First-principles data

WC predicts that MnFeC₂O₆ (R32) (2/2 SL) (remark: not the ground state; doubtful: the run may have ended in a false, metastable or unconverged electronic or spin state) has a max. atomic spin moment ms of 4.136 μB.
LDA+U predicts that MnO₂ (P4₂nm) has a max. atomic spin moment ms of 2.907 μB. As measured, MnO2 (rutile, P42/mnm) has an ordered moment of 2.34 μB (for Mn, neutron scattering).
GGA-PBE predicts that CoZn₂Al₄ (Cmcm) has a max. atomic spin moment ms of 0.000 μB.
GGA-PBE gives Cu₃RhN (Pm3̄m) a max. atomic spin moment ms of 0.332 μB.
GGA-PBEsol gives TiNiGe (F4̄3m) (using the TiNiSn cell parameters) a max. atomic spin moment ms of 0.000 μB.
AM05+U gives GdYN2 (P-6m2) (at 10 GPa) a max. atomic spin moment ms of 6.872 μB.
PBE+U predicts that Li₂SrCrO₄ (P3₁21) has a max. atomic spin moment ms of 1.980 μB.
GGA-PBE predicts that La₂V₃Ni₉As₇ (P6̄) has a max. atomic spin moment ms of 0.000 μB.
GGA-PBEsol gives α-Cr₂O₃ ((0001)-plane biaxial strain: +1%) a max. atomic spin moment ms of 2.457 μB, an E(ε) − E(0) of 1.218 meV per atom and a mean in-plane normal stress in the tension-positive convention of 2.359 GPa. As measured, unstrained Cr2O3 (corundum, R-3c) has an ordered moment of 2.76 μB (for Cr).
mBJ gives Mn2ZrTiO6 (R3) (remark: not the ground state) a max. atomic spin moment ms of 4.581 μB.
GGA-PBEsol predicts that Sr₂HfMnO₆ (I4/m) has a max. atomic spin moment ms of 2.631 μB and a total energy with respect to the P4/mmm structure of -72.37 meV per atom.
GGA-PBEsol gives SbFeO₂F₂ (C2/c) ((100)-plane biaxial strain: -1%) a max. atomic spin moment ms of 3.720 μB, an E(ε) − E(0) of 1.343 meV per atom and a mean in-plane normal stress in the tension-positive convention of -1.251 GPa.
PBE+U predicts that Mn2Nb2VO8 (C2/c) has a max. atomic spin moment ms of 4.570 μB.
r2SCAN meta-GGA predicts that P₂MnFeO₆ (R3m) has a max. atomic spin moment ms of 4.274 μB.
PBE+U predicts that Na₂EuCP₂ (P2₁/c) has a max. atomic spin moment ms of 6.700 μB.
GGA-PBEsol predicts that Mn₅O₈ (C2/m) (under uniaxial strain of -2.4% in the [010] direction) has a max. atomic spin moment ms of 3.890 μB. Experimentally, Mn5O8 (C2/m) has an ordered moment of 3.8 μB (for Mn, give or take 0.2, the largest of three sites, at 9 K, by neutron diffraction, on a powder).